DFT results

[r2SCAN meta-GGA] In2Al2PAs3 (space group P-4m2): min. optical phonon freq. at Γ (imag. as negative) = 58.81 cm^-1, isotropically averaged linear thermal expansion coefficient (TEC) at 300 K = 4.805 ×10⁻⁶ K⁻¹, mode-averaged Grüneisen parameter at T = 300 K = 0.663, constant-pressure heat capacity at 300 K = 181.28 J/(mol K), entropy at 298.15 K = 245.44 J/(mol K)
[DFT (PBEsol)] NiIr2 (space group P-3m1): min. optical phonon freq. at Γ (imag. as negative) = 99.05 cm^-1, isotropically averaged linear thermal expansion coefficient (TEC) at 300 K = 7.090 ×10⁻⁶ K⁻¹, CTE perpendicular to c at 300 K = 6.876 ×10⁻⁶ K⁻¹, CTE ∥ c at 300 K = 7.517 ×10⁻⁶ K⁻¹, mode-averaged Grüneisen parameter at T = 300 K = 2.263, constant-pressure heat capacity at 300 K = 74.67 J/(mol K)
[r2SCAN meta-GGA] Nb3Rh (space group Fm-3m): min. optical phonon freq. at Γ (imag. as negative) = 170.7 cm^-1, isotropically averaged linear thermal expansion coefficient (TEC) at 300 K = 6.858 ×10⁻⁶ K⁻¹, mode-averaged Grüneisen parameter at T = 300 K = 1.802, constant-pressure heat capacity at 300 K = 96.92 J/(mol K), entropy at 298.15 K = 127.92 J/(mol K)
[PET-OMAD-S (machine-learned potential)] ScNiSn (space group F-43m): min. optical phonon freq. at Γ (imag. as negative) = 176.1 cm^-1, isotropically averaged linear thermal expansion coefficient (TEC) at 300 K = 12.84 ×10⁻⁶ K⁻¹, mode-averaged Grüneisen parameter at T = 300 K = 1.806, constant-pressure heat capacity at 300 K = 72.63 J/(mol K), entropy at 298.15 K = 103.59 J/(mol K)
[PET-OMAD-S (machine-learned potential)] BeHgS2 (space group R3m): min. optical phonon freq. at Γ (imag. as negative) = 61.15 cm^-1, isotropically averaged linear thermal expansion coefficient (TEC) at 300 K = 6.841 ×10⁻⁶ K⁻¹, CTE perpendicular to c at 300 K = 14.05 ×10⁻⁶ K⁻¹, CTE ∥ c at 300 K = -7.577 ×10⁻⁶ K⁻¹, mode-averaged Grüneisen parameter at T = 300 K = 0.717, constant-pressure heat capacity at 300 K = 86.44 J/(mol K)
[DFT (PBEsol)] WNiCuAl (space group F-43m): min. optical phonon freq. at Γ (imag. as negative) = 140.1 cm^-1, isotropically averaged linear thermal expansion coefficient (TEC) at 300 K = 11.07 ×10⁻⁶ K⁻¹, mode-averaged Grüneisen parameter at T = 300 K = 2.260, constant-pressure heat capacity at 300 K = 98.16 J/(mol K), entropy at 298.15 K = 146.04 J/(mol K)
[r2SCAN meta-GGA] In3GaAl2P6 (space group Pmm2): min. optical phonon freq. at Γ (imag. as negative) = 57.58 cm^-1, isotropically averaged linear thermal expansion coefficient (TEC) at 300 K = 4.138 ×10⁻⁶ K⁻¹, mode-averaged Grüneisen parameter at T = 300 K = 0.619, constant-pressure heat capacity at 300 K = 261.8 J/(mol K), entropy at 298.15 K = 325.1 J/(mol K)
[DFT (PBEsol)] AuAgIn (space group F-43m): min. optical phonon freq. at Γ (imag. as negative) = 110.2 cm^-1, isotropically averaged linear thermal expansion coefficient (TEC) at 300 K = 12.94 ×10⁻⁶ K⁻¹, mode-averaged Grüneisen parameter at T = 300 K = 1.805, constant-pressure heat capacity at 300 K = 75.60 J/(mol K), entropy at 298.15 K = 146.55 J/(mol K)
[DFT (PBEsol)] AgTlS (space group Pnma): min. optical phonon freq. at Γ (imag. as negative) = 23.75 cm^-1, isotropically averaged linear thermal expansion coefficient (TEC) at 300 K = 17.13 ×10⁻⁶ K⁻¹, mode-averaged Grüneisen parameter at T = 300 K = 0.870, constant-pressure heat capacity at 300 K = 73.26 J/(mol K), entropy at 298.15 K = 151.56 J/(mol K); vs experiment: standard entropy = 136.7 J/(mol K) (298 K, EMF)
[r2SCAN meta-GGA] ordered Ge0.75Sn0.25O2 (space group C2/m): min. optical phonon freq. at Γ (imag. as negative) = 146.5 cm^-1, isotropically averaged linear thermal expansion coefficient (TEC) at 300 K = 4.662 ×10⁻⁶ K⁻¹, mode-averaged Grüneisen parameter at T = 300 K = 1.133, constant-pressure heat capacity at 300 K = 52.23 J/(mol K), entropy at 298.15 K = 42.99 J/(mol K)
[r2SCAN meta-GGA] MoIr2Al (space group P4/mmm): min. optical phonon freq. at Γ (imag. as negative) = 114.1 cm^-1, isotropically averaged linear thermal expansion coefficient (TEC) at 300 K = 7.054 ×10⁻⁶ K⁻¹, mode-averaged Grüneisen parameter at T = 300 K = 2.266, constant-pressure heat capacity at 300 K = 93.68 J/(mol K), entropy at 298.15 K = 119.44 J/(mol K)